Simulation summary

Q: What does vdW-DF2 give for LaScGeO<sub>5</sub> [C2/c, #15]?
A: The calculated maximum bandgap in the neighbourhood of the Fermi energy is 3.917 eV and the calculated HOMO-LUMO energy gap ΔE<sub>HL</sub> is 3.917 eV.

Task: estimate the DD-PBE0 result for K-site Ba in Cs<sub>2</sub>KRhF<sub>6</sub> [Fm-3m, #225] (1 in 4).
Answer: calculated maximum bandgap in the neighbourhood of the Fermi energy 4.543 eV, calculated HOMO-LUMO energy gap ΔE<sub>HL</sub> 0.000 eV, cell spin magnetic moment 1 Bohr magnetons and maximum local spin moment 0.282 Bohr magnetons

Q: What does HSE06 give for a neutral K vacancy (site 3 of 3) in K<sub>3</sub>NaZn<sub>2</sub>Sn<sub>2</sub> [Pm, #6] (32-atom cell) (remark: doubtful: the moment doesn't fit the electron count, so bands are partly filled on this k-mesh)?
A: The calculated maximum bandgap in the neighbourhood of the Fermi energy is 0.300 eV, the calculated HOMO-LUMO energy gap ΔE<sub>HL</sub> is 0.000 eV, the cell spin magnetic moment is 0.750 Bohr magnetons and the maximum local spin moment is 0.113 Bohr magnetons.

Q: What does HSE06 give for Y-site Sb in scheelite YNbO<sub>4</sub> (1 in 8) (remark: doubtful: the cell's symmetry or starting geometry may have kept it from a lower structure)?
A: The calculated maximum bandgap in the neighbourhood of the Fermi energy is 4.194 eV and the calculated HOMO-LUMO energy gap ΔE<sub>HL</sub> is 4.194 eV.
Measurements on undoped YNbO4 (monoclinic fergusonite, C2/c) find a band gap of 4.55 eV (powder, UV-vis diffuse reflectance).

Q: What does r²SCAN give for S-site C in PtS [P4<sub>2</sub>/m, #84] (1 in 16)?
A: The calculated maximum bandgap in the neighbourhood of the Fermi energy is 0.464 eV and the calculated HOMO-LUMO energy gap ΔE<sub>HL</sub> is 0.464 eV.
As measured, undoped PtS (tetragonal, B17, P42/mmc) has an optical gap of 0.8 eV (polycrystal).

Q: What does optB88-vdW give for the neutral Se self-interstitial in W<sub>2</sub>Se<sub>3</sub>Te [Pmm2, #25] (24-atom cell)?
A: The calculated maximum bandgap in the neighbourhood of the Fermi energy is 0.661 eV and the calculated HOMO-LUMO energy gap ΔE<sub>HL</sub> is 0.661 eV.

Task: estimate the HSE06 result for Te-site I (3-fold site) in BiTeO<sub>4</sub> [P1, #1] (1 in 8).
Answer: calculated maximum bandgap in the neighbourhood of the Fermi energy 1.896 eV and calculated HOMO-LUMO energy gap ΔE<sub>HL</sub> 0.000 eV

Task: estimate the r²SCAN result for a neutral O vacancy (next to 2 Ga and 1 Ta) in GaTaO4 [Pnc2] (24-atom cell).
Answer: calculated maximum bandgap in the neighbourhood of the Fermi energy 2.266 eV and calculated HOMO-LUMO energy gap ΔE<sub>HL</sub> 2.266 eV
Measurements on undoped GaTaO4 (P2/c) find a band gap of 4.61 eV (powder, diffuse reflectance).